Calculated properties

- cubic BAs (space group F-43m): HSE06 computed band gap 1.9 eV [experimental value: band gap = 1.82 eV (cubic (zinc blende), single crystal, 300 K, UV-visible absorption)]
- h-boron nitride: HSE06 computed band gap 4.7 eV [experimental value: band gap = 6.4 eV (hexagonal, approximate)]
- MoVBr6 (space group P4_2/m): r2SCAN computed band gap 0.5 eV
- Al2Ca3N4 (space group C2/c): r2SCAN computed band gap 3.0 eV
- FeLi2N2 (space group Ibam): HSE06 computed band gap 1.0 eV
- ordered Cd0.5Zn0.5O (space group P3m1), -0.5% biaxial strain in the (0001) plane: PBE+D3(BJ) (remark: doubtful: so small a gap may close between the k-points) computed band gap 0.0 eV
- InTlBr2 (space group Pmmn): HSE06 computed band gap 2.2 eV
- Be3NiCoTi (space group P-6m2): r2SCAN computed band gap 0.0 eV